crystal	symmetry	system	method	remark	result	experimental value
Ba2MgIn3	Cm	ε_biax = +1.5% in the (001) plane	r2SCAN	-	lattice constant a 12.47 Å; lattice constant b 5.314 Å; lattice constant c 8.658 Å; density 5.269 g/cm³; mean distance to the nearest neighbour 3.224 Å; shortest distance from Ba to its first shell of neighbours 3.581 Å	-
Hf2RuRh	Fm-3m	Fe substituting for Rh, 1 in 8	r2SCAN	-	lattice constant a 6.474 Å; mean distance from the doped site to its 8 nearest neighbours 2.768 Å; change in volume per atom -0.414 %	-
Cs2SrMgBi2	P-4m2	-	r2SCAN	-	lattice constant a 5.402 Å; lattice constant c 9.142 Å	-
Sc3BiSeTe5	Cm	-	r²SCAN+rVV10	-	lattice constant a 20.53 Å; lattice constant b 4.113 Å; lattice constant c 7.212 Å; density 5.821 g/cm³; mean distance to the nearest neighbour 2.872 Å; β of the conventional cell 96.24 °	-
ScNbN2	P63/mmc	-	r2SCAN	-	lattice constant a 3.072 Å; lattice constant c 10.61 Å; density 6.353 g/cm³; mean distance to the nearest neighbour 2.211 Å	a = 3.063, c = 10.57 Å (ScMN2-type (inverse MAX phase), powder X-ray diffraction)
AlB3N4	Cm	under uniaxial strain of +1.6% in the [100] direction	r²SCAN+rVV10	-	lattice constant a 5.891 Å; lattice constant b 2.592 Å; lattice constant c 9.138 Å; density 2.796 g/cm³; mean distance to the nearest neighbour 1.512 Å; shortest distance from B to its first shell of neighbours 1.465 Å	-
θ-Fe4Al13	C2/m	-	HSE06	-	lattice constant a 15.559 Å; lattice constant b 8.131 Å; lattice constant c 12.531 Å; cell angle β 107.44 degrees	a = 15.495, b = 8.084, c = 12.491 Å (monoclinic, powder XRD, on the paper's own axes)
Tl5BiTe4	-	(110) film, about 9 Å thick (on the ordered crystal's own axes)	PBEsol	-	lattice constant a 8.007 Å; lattice constant b 10.19 Å; mean distance to the nearest neighbour 3.075 Å; height between the outermost atoms 7.974 Å	-
Pt2CdZn	P4/mmm	-	r2SCAN	-	lattice constant a 2.923 Å; lattice constant c 7.275 Å; density 15.17 g/cm³; mean distance to the nearest neighbour 2.696 Å	a = 2.9, c = 7.24 Å (Guinier powder diffraction)
C18H4F4N4S4	P-1	at 3 GPa	HSE06+D3	-	lattice constant a 4.127 Å; lattice constant b 6.253 Å; lattice constant c 14.66 Å; density 2.185 g/cm³; mean distance to the nearest neighbour 1.315 Å; shortest distance from H to its first shell of neighbours 1.076 Å	C18H4F4N4S4 (P-1): a = 3.855, b = 6.64, c = 16.61 Å (single crystal, single-crystal X-ray diffraction, on the paper's own axes)
Sn3Br4I2	P-3m1	-	r²SCAN+rVV10	-	lattice constant a 4.385 Å; lattice constant c 19.56 Å; density 4.738 g/cm³; mean distance to the nearest neighbour 3.040 Å; shortest distance from Br to its first shell of neighbours 2.995 Å; longest distance from Br to its first shell of neighbours 3.005 Å	-
CsK4CuO2Se	P4/mmm	under uniaxial strain of -1.5% in the [001] direction	r2SCAN	-	lattice constant a 5.324 Å; lattice constant c 9.173 Å; density 2.962 g/cm³; mean distance to the nearest neighbour 2.499 Å; shortest distance from Cs to its first shell of neighbours 2.813 Å; longest distance from Cs to its first shell of neighbours 2.813 Å	-
ordered TiSi0.5Ge0.5	C2/m	ε_biax = -1% in the (100) plane	r2SCAN	-	lattice constant a 8.503 Å; lattice constant b 3.612 Å; lattice constant c 8.829 Å; density 5.393 g/cm³; mean distance to the nearest neighbour 2.619 Å; shortest distance from Ge to its first shell of neighbours 2.625 Å	-
U2CoS5	C2/c	-	PBEsol	-	lattice constant a 14.11 Å; lattice constant b 5.766 Å; lattice constant c 6.904 Å; density 8.279 g/cm³; mean distance to the nearest neighbour 2.444 Å; β of the conventional cell 96.94 °	-
beta-magnesium silver antimonide	-	-	r2SCAN	-	lattice constant a 4.396 Å; lattice constant c 6.889 Å; density 6.334 g/cm³; mean distance to the nearest neighbour 2.890 Å; shortest distance from Ag to its first shell of neighbours 2.918 Å; longest distance from Ag to its first shell of neighbours 3.109 Å	-
LaFe2Ga	P63/mmc	ferromagnetic configuration	PBEsol	-	lattice constant a 4.164 Å; lattice constant c 9.807 Å; density 7.224 g/cm³; mean distance to the nearest neighbour 2.460 Å	-
L12 ScPt3	-	-	r²SCAN0	-	lattice constant a 3.956 Å	a = 3.958 Å (diffraction)
Cs5P5Se12	P-4	-	BLYP	-	lattice constant a 14.948 Å; lattice constant c 8.051 Å	a = 13.968, c = 7.546 Å (292 K, diffraction)
Ca2Pd3AuAs4	P-4m2	-	r2SCAN	-	lattice constant a 4.354 Å; lattice constant c 10.33 Å	-
Fe7Pb7F34	C2/m	-	HSE06	not the ground state	lattice constant a 16.38 Å; lattice constant b 11.33 Å; lattice constant c 7.794 Å; density 5.860 g/cm³; mean distance to the nearest neighbour 2.010 Å; β of the conventional cell 103.0 °	a = 16.375, b = 11.233, c = 7.615 Å (diffraction structure determination, on the paper's own axes)
C20H16Br2	P-1	ε_biax = -1.5% in the (001) plane	HSE06+D3	-	lattice constant a 4.406 Å; lattice constant b 7.359 Å; lattice constant c 12.59 Å; density 1.740 g/cm³; mean distance to the nearest neighbour 1.179 Å; shortest distance from C to its first shell of neighbours 1.082 Å	-
Ti5Ge	C2/m	scandium-for-titanium substitution (Sc_Ti) (site 1 of 3), substitution level 1/30	r2SCAN	-	lattice constant a 3.965 Å; lattice constant b 13.04 Å; lattice constant c 3.857 Å; mean distance from the doped site to its 12 nearest neighbours 2.915 Å; change in volume per atom 1.026 %	-
B4C	Cm	-	PBEsol	-	lattice constant a 8.742 Å; lattice constant b 5.580 Å; lattice constant c 5.027 Å; cell angle β 118.74 degrees	-
MgCdZn4O6	P3	-1.5% biaxial strain in the (0001) plane	HSE06	-	lattice constant a 5.668 Å; lattice constant c 5.371 Å; density 5.493 g/cm³; mean distance to the nearest neighbour 1.979 Å; shortest distance from O to its first shell of neighbours 1.932 Å; longest distance from O to its first shell of neighbours 2.222 Å	-